We ran r2SCAN on Cs2K3IrO6 [C2/m] and found that its E_hull is 34 meV/atom, its E_coh is 3.63 eV/atom, its density is 4.77 g/cm3 and its energy of formation including the spin-orbit interaction is -1.303 eV/atom.
We ran the RPA on the volume (on r2SCAN's orbitals) on cubic Laves phase HfW₂ and found that its V_RPA is 17.98 A^3/atom. In experiments on HfW2 (Fd-3m), the volume is 18.08 Å³/atom (diffraction).
We ran HSE06 on triclinic Rb₃As₄OBr₂Cl₄F₇ [No. 1] and found that its computed energy gap is 5.01 eV.
When monoclinic calcium manganese vanadium oxide Ca₂MnVO₇ [No. 8] is calculated with r2SCAN+U (remark: without LO-TO splitting), the highest-frequency Γ mode without LO–TO splitting is 925 cm⁻¹.
When tetragonal zinc beryllium selenide ZnBeSe₂ [No. 122] (absolute temperature 600 K) is calculated with r2SCAN, the 50% quantile of the κL-weighted phonon frequency distribution is 50 cm⁻¹ and the 90% quantile of the κL-weighted phonon frequency distribution is 145 cm⁻¹.
We ran PBEsol+DMFT at 600 K with a fixed double counting, paramagnetic on tetragonal intermetallic MnCoGa [No. 107] and found that its Eg (DMFT, paramagnetic) is 0.0 eV, its largest instantaneous local magnetic moment along one axis from DMFT is 3.48 μ_B and its largest long-lived local moment along one axis in paramagnetic DMFT is 3.27 μ_B.
When trigonal potassium silver cobalt chloride K₃AgCo₂Cl₈ [No. 164] is calculated with HSE06, the computed energy gap is 3.96 eV.
When orthorhombic scandium cobalt silicide Sc₂CoSi [No. 38] is calculated with r2SCAN, the Néel temperature is 331 K, the MFA critical temperature Tc is 455 K and the paramagnetic Curie temperature θp is 342 K.
We ran TPSS on tetragonal WP (tungsten phosphide) [No. 109] and found that its computed energy gap is 0.00 eV. When WP (Pnma) is measured, the band gap is 0 eV (a metal, no gap).
When hexagonal thulium iron boride TmFe₄B [No. 191] is calculated with r2SCAN, the bulk modulus is 158 GPa.
We ran r2SCAN on Y2Ag3ScS6 [C2/m] and found that its mean atomic volume is 22.1 A^3/atom.
We ran Boltzmann equation in r2SCAN+U on tetragonal potassium nickel oxide K₂NiO₂ [No. 139] (temperature: 300) (remark: without scattering by spins) and found that its average lattice thermal conductivity at 300 K (r2SCAN+U) is 3.64 W m⁻¹ K⁻¹, its r2SCAN+U BTE phonon thermal conductivity κph in the direction of poorest heat conduction at 300 K is 3.17 W m⁻¹ K⁻¹ and its lattice thermal conductivity anisotropy κ_max/κ_min at 300 K (r2SCAN+U, BTE) is 1.45.
When free holes in tetragonal barium gold oxide Ba₅Au₂O₈ [No. 139] is calculated with r2SCAN + spin-orbit coupling, the absolute Seebeck coefficient S(T = 300 K) at doping level N = 1e+18 cm⁻³ is 624 μV/K, the absolute Seebeck coefficient S(T = 300 K) at doping level N = 1e+19 cm⁻³ is 426 μV/K, the absolute Seebeck coefficient S(T = 300 K) at doping level N = 1e+20 cm⁻³ is 236 μV/K and the absolute Seebeck coefficient S(T = 300 K) at doping level N = 1e+21 cm⁻³ is 89 μV/K.
When the point defect Sᵢ in orthorhombic calcium aluminum sulfide CaAl₄S₇ [No. 31] is calculated with r2SCAN with HSE06 band edges (remark: further charges may be stable), the emission FWHM at 300 K for hole capture in charge state -2 is 0.45 eV.
When SrTiIr [P4/nmm] is calculated with r2SCAN, the first-neighbor distance r(Ti–Ir) is 2.52 angstrom and the first-neighbor distance r(Sr–Ir) is 3.35 angstrom.
When conduction-band electrons in monoclinic copper gallium aluminum selenide Cu₃GaAl₂Se₆ [No. 5] is calculated with HSE06 + spin-orbit coupling, the absolute Seebeck coefficient S(T = 600 K) at doping level N = 1e+18 cm⁻³ is -348 μV/K, the absolute Seebeck coefficient S(T = 600 K) at doping level N = 1e+19 cm⁻³ is -166 μV/K and the absolute Seebeck coefficient S(T = 600 K) at doping level N = 1e+20 cm⁻³ is -50 μV/K.